Simulation summary

When vacancy-ordered double perovskite rubidium hexachlorotitanate (300 K) is calculated with r2SCAN+rVV10, the cutoff frequency for 50% of the phonon heat transport is 35 1/cm and the cutoff frequency for 90% of the phonon heat transport is 320 1/cm. When Al2 Sn2 Sr3 (Immm, No. 71) is calculated with r2SCAN with spin–orbit coupling (remark: The undoped crystal's own electrons and holes change the coefficient by 10 μV/K or more up to 10²¹ per cm³ at 300 K, up to 10²¹ at 600 K and up to 10²¹ at 900 K, and the second set's often at heavier doping and lower temperature too. Those values, of which some even have their sign reversed, hang on the overlap, and on giving electrons and holes the same relaxation time. r2SCAN can close a real gap. HSE06 gives these bands no gap), the intrinsic c-axis thermopower at 300 K is -10 μV K⁻¹, the intrinsic c-axis thermopower at 600 K is -25 μV K⁻¹ and the intrinsic c-axis thermopower at 900 K is -45 μV K⁻¹. When ordered Ta2.5Nb0.5Sn (P-4m2, No. 115) is calculated with r²SCAN, the Ta 5d orbital occupancy per atom is 4.1, the EF-referenced center of mass of the occupied Ta 5d partial DOS is -1.88 eV, the Nb 4d orbital occupancy per atom is 4.4, the EF-referenced center of mass of the occupied Nb 4d partial DOS is -1.85 eV, the Sn 5s orbital occupancy per atom is 1.2 and the EF-referenced center of mass of the occupied Sn 5s partial DOS is -8.56 eV. We ran r²SCAN on Cu1 Hf2 Mn1 (Fm-3m, No. 225) and found that its net magnetization is 0.00 μB per atom. We ran r2SCAN+rVV10 shifted to the HSE06 gap on H1 I1 Mg1 S1 (P63mc, No. 186) and found that its direct absorption edge (α = 1 μm⁻¹) is 4.72 eV, its theoretical blueshift of the absorption onset from the bandgap is 0.42 eV, its direct absorption edge (α = 10 μm⁻¹) is 5.10 eV, its α_dir(589 nm) is 0.00 per μm and its ideal solar cell efficiency for a 0.5 μm thick absorber with direct absorption only is 0.0 %. When Rb3TaF8 (P63mc) is calculated with r²SCAN, the absolute value of eQV_zz/h at the tantalum nucleus is 868 MHz and the max. NQR freq. (Ta) is 186 MHz. We ran B3LYP on kagome Fe3Sn2 and found that its μ_spin(Fe) is 2.96 μB. Experiment gives it an ordered moment of 2.1 μB (single crystal, for Fe, 5 K, saturation magnetization per Fe). We ran r²SCAN on ScPdB4 (Pbam) and found that its Sc 3d orbital occupancy per atom is 1.7, its EF-referenced center of mass of the occupied Sc 3d partial DOS is -3.45 eV, its Pd 4d orbital occupancy per atom is 8.9, its EF-referenced center of mass of the occupied Pd 4d partial DOS is -4.98 eV, its B 2p orbital occupancy per atom is 2.6 and its EF-referenced center of mass of the occupied B 2p partial DOS is -5.00 eV. When BaCaTiO4 (P21/m) is calculated with r²SCAN (remark: elastically unstable), the elastic stiffness C11 is 129 GPa, the elastic stiffness C12 is 24.5 GPa, the elastic stiffness C13 is 55.0 GPa, the elastic stiffness C22 is 78.3 GPa, the elastic stiffness C23 is 33.1 GPa and the elastic stiffness C33 is 150 GPa. We ran HSE on Cu1 Pd1 S2 (Pmna, No. 53) and found that its theoretical bandgap is 0.00 eV. When B3 Ba5 Br1 O9 (C2221, No. 20) (site: Ba4) is calculated with r2SCAN+U ΔSCF, the Stokes shift of the Ce³⁺ emission is 0.49 eV. When carbon disulfide (P42/mnm, No. 136) is calculated with GW (G0W0@r2SCAN), the theoretical bandgap is 5.50 eV. We ran HLE17 on Sc3GaN4 (Pmmm) (+0.8% biaxial strain in the (010) plane) and found that its theoretical direct gap Eg,dir is 0.931 eV. When alpha-nitrogen (Pa-3, No. 205) is calculated with r2SCAN+rVV10, the ΔE_hull is 0.0 meV atom⁻¹, the cohesive energy is 4.84 eV atom⁻¹ and the mass per unit volume is 1.13 g/cm³. Experimentally, N (Pa-3) has a cohesive energy of 4.91 eV per atom (solid, atomization enthalpy at 0 K) and a density of 1.026 g/cm³ (solid, solid, low temperature). When the point defect Hf_Ta in Ir1 Si1 Ta1 (Pnma, No. 62) (with 12.5% hafnium) is calculated with GGA-PBEsol, the mean density of states in a window of roughly ±0.4 eV centred on EF is 0.351 states/eV per atom. When electrons in F8 Mg1 Y2 (C2/m, No. 12) is calculated with HSE06 with spin–orbit coupling, the S (900 K, doping 1e+18 cm⁻³) is -601 μV K⁻¹, the S (900 K, doping 1e+19 cm⁻³) is -404 μV K⁻¹, the S (900 K, doping 1e+20 cm⁻³) is -220 μV K⁻¹ and the S (900 K, doping 1e+21 cm⁻³) is -108 μV K⁻¹. We ran r2SCAN with HSE06's shift on amorphous Sb4TeSe5 (remark: a learned potential made the glass) and found that its refractive index n at λ = 1550 nm is 3.497. We ran r²SCAN on La4N2S3 (C2/c) (at 600 K) and found that its lattice component of thermal conductivity (κl) is 1.0 W/m-K, its κL (isotopically pure) is 1.0 W/m-K, its phonon thermal conductivity for a grain size of 100 nm is 0.88 W/m-K, its lattice contribution to the thermal diffusivity is 0.61 mm²/s, its CV/V is 1.69 MJ/(m³ K) and its heat-capacity-weighted anharmonic phonon linewidth as a percentage of frequency is 6.4. When S4 Te2 Zr3 (P3m1, No. 156) is calculated with r2SCAN+D3(BJ), the E_f is -1.60 eV atom⁻¹. When cubic perovskite calcium zirconate is calculated with r2SCAN0, the atomic volume is 13.7 Å^3/atom. Measurements on it find a volume of 12.99 Å³/atom (diffraction). We ran r2SCAN with HSE06 band edges on the point defect Pb_Zr in ordered PbZr0.2Ti0.8O3 (Cmm2, No. 35) and found that its (0/2-) charge transition level above the VBM is 1.83 eV and its (0/2-) charge transition level below the CBM is 1.37 eV. We ran PET-OMat-S (machine-learned potential) on the neutral point defect Ti_Nb in C4 Hf2 Nb1 Ti1 (R3m, No. 160) (32 atoms per supercell, pure elements as reference) and found that its E_f is -0.46 eV. When Bi1 Ca1 La2 O6 (R3, No. 146) is calculated with r²SCAN, the elastic stiffness C11 is 194 GPa, the elastic stiffness C12 is 104 GPa, the elastic stiffness C13 is 61.3 GPa, the elastic stiffness C33 is 97.3 GPa, the elastic stiffness C44 is 43.2 GPa and the elastic stiffness C14 is -0.6 GPa. We ran vdW-DF-cx on orthorhombic europium manganite and found that its μ_spin(Eu) is 6.27 μB and its μ_spin(Mn) is 2.64 μB. We ran r²SCAN on Ca2 Hf1 O4 (Pbca, No. 61) (300 K) and found that its frequency ω at which the normalized cumulative κL of 100 nm grains reaches 50% is 75 1/cm and its frequency ω at which the normalized cumulative κL of 100 nm grains reaches 90% is 273 1/cm. We ran r²SCAN on Sr2MnZrS5 (Cmc21) and found that its absolute value of eQV_zz/h at the zirconium nucleus is 29.2 MHz and its max. NQR freq. (Zr) is 8.44 MHz. When Ca5 In2 (R-3m, No. 166) is calculated with r²SCAN, the incompressibility is 29 GPa. When As4 Au4 Y3 (Immm, No. 71) is calculated with GGA-PBEsol, the atomic volume is 20.7 Å^3/atom. When Ce1 La1 Rb2 Te4 (P2/m, No. 10) is calculated with r2SCAN+rVV10, the electron density-of-states effective mass is 16 m_0, the effective density of states in the conduction band at 300 K is 1.6e+21 cm^-3, the energy separation to the next conduction band of the same spin is 0.00 eV, the mdh* is 24 m_0, the Nv at 300 K is 2.9e+21 cm^-3 and the splitting between the top valence band and the next same-spin band is 0.80 eV. We ran r²SCAN on Ba2 Cu1 In1 O3 S1 (P4/nmm, No. 129) (shear strain of +1.5% between the [110] and [001] directions) and found that its median of the optical transition energies is 6.798 eV and its τ_shear is 0.668 GPa. We ran r2SCAN+rVV10 on P4mm PbTiO3(100) on I4/mmm KrF2(101) and found that its interfacial work of separation is 0.989 J m-2, its shortest interatomic distance across the interface is 1.78 angstrom and its interface dipole is -2.41 eV. When Ag2 Cl8 Na1 Te1 (P2/m, No. 10) is calculated with r2SCAN+rVV10, the nearest-neighbour Ag–Cl distance is 2.50 angstrom, the nearest-neighbour Te–Cl distance is 2.53 angstrom and the nearest-neighbour Na–Cl distance is 2.68 angstrom.